Calculations on tetragonal NaBSe2 (space group I-42d) with PBEsol+D3(BJ) yield a calculated band gap of 2.3 eV.
Calculations on monoclinic Cd3SSe2 (space group Cm) with DFT-r2SCAN yield a calculated band gap of 1.1 eV.
Calculations on Lu4In2O9 (space group P-3c1) with DFT-HSE06 yield a calculated band gap of 4.7 eV.
With DFT-r2SCAN, we obtain for orthorhombic WMoRuPt (space group Pmmm) (fixed NbMoRuPt cell) a calculated band gap of 0.0 eV.
Calculations on orthorhombic Mg5Ag3 (space group Cmmm) with TM yield a calculated band gap of 0.0 eV.
Calculations on Mo4S3SeTe4 (space group P3m1) (+1.6% biaxial strain in the (0001) plane, other dimensions held) with SCAN yield a calculated band gap of 0.0 eV.
Calculations on monoclinic AuAg2Sn4 (space group C2/m) with HSE12s yield a calculated band gap of 0.0 eV.
With DFT-HSE06, we obtain for hexagonal Hf2FeP2 (space group P63/mmc) a calculated band gap of 0.0 eV.
With DFT-HSE06, we obtain for orthorhombic SrAgPO4 (space group Cmcm) a calculated band gap of 3.7 eV.
With DFT-HSE06, we obtain for monoclinic LiTaSiO5 (space group P21/c) a calculated band gap of 5.5 eV.
Calculations on orthorhombic CuNiGeS4 (space group Imma) with DFT-HSE06 yield a calculated band gap of 0.0 eV.
Calculations on C6H7ClN2O3 (space group P21/c) with DFT-HSE06 yield a calculated band gap of 3.1 eV.
Calculations on monoclinic Mn2PtI8 (space group C2/m) with r²SCAN+U+rVV10 yield a calculated band gap of 1.2 eV.
With B3PW91, we obtain for tetragonal Ga2AlP2As (space group I-4m2) (P = 3 GPa) a calculated band gap of 2.5 eV.
Calculations on triclinic C20H23N3O6S2 (space group P1) with DFT-HSE06 yield a calculated band gap of 1.5 eV.
With DFT-HSE06, we obtain for triclinic C18H34N4O10U (space group P-1) a calculated band gap of 3.6 eV.
With DFT-r2SCAN, we obtain for tetragonal ThAl2 (space group I41/amd) a calculated band gap of 0.0 eV.
Calculations on cubic indium monotelluride (InTe) (space group Fm-3m) ([001], [110] shear strain component = +1.5%) with DFT-HSE06 yield a calculated band gap of 0.0 eV. Experimentally, unstrained InTe (I4/mcm) has a band gap of 0.22 eV (polycrystal, optical absorption).
Calculations on Li2PuMo2O10 (space group P-1) with DFT-HSE06 yield a calculated band gap of 3.4 eV.
With DFT-HSE06, we obtain for monoclinic Na3LaY2Te6 (space group C2/m) a calculated band gap of 1.9 eV.
Calculations on hcp strontium with sX-LDA yield a calculated band gap of 0.0 eV. As measured, Sr (fcc, Fm-3m) has a band gap of 0 eV (a metal, no gap).
Calculations on monoclinic LaAgP4O12 (space group P21/c) with DFT-r2SCAN yield a calculated band gap of 4.4 eV.
Calculations on rhombohedral Cs2NaAg3F12 (space group R-3) with DFT-r2SCAN yield a calculated band gap of 2.2 eV.
Calculations on orthorhombic Bi2Fe4O9 (space group Pbam) with HSE06, corrected for spin-orbit coupling yield a calculated band gap of 3.6 eV. Measurements on it find a band gap of 2.1 eV (approximate value).
With DD-r²SCANH with spin-orbit coupling, we obtain for tetragonal ZnSiTeO6 (space group P42nm) a calculated band gap of 4.5 eV.
With GW (G₀W₀@HSE06), we obtain for cubic aluminum nitride (AlN) (space group F-43m) (-0.75% uniaxial strain parallel to [111]) a calculated band gap of 5.3 eV. Experimentally, unstrained AlN (zincblende, F-43m) has a band gap of 5.34 eV.
Calculations on wurtzite indium nitride ((10-10) biaxial strain, ε = -3%) with PBE0 yield a calculated band gap of 1.3 eV. Experimentally, unstrained InN (P63mc) has a band gap of 0.7 eV (300 K, direct).
Calculations on trigonal TlMnScBr6 (space group P-31c) with r²SCAN+U+rVV10 yield a calculated band gap of 2.8 eV.
Calculations on CsNiThSe3 (space group P-1) with r²SCAN+rVV10 yield a calculated band gap of 0.8 eV.
With MN15, we obtain for LaAuSe2 (space group Pnnm) a calculated band gap of 3.7 eV.
Calculations on CoAg (space group R-3m) (-0.8% biaxial strain in the (0001) plane) with r²SCAN-L yield a calculated band gap of 0.0 eV.
With DFT-HSE06, we obtain for rhombohedral Ga6BAs7 (space group R3m) (fixed Al6BAs7 cell) a calculated band gap of 0.6 eV.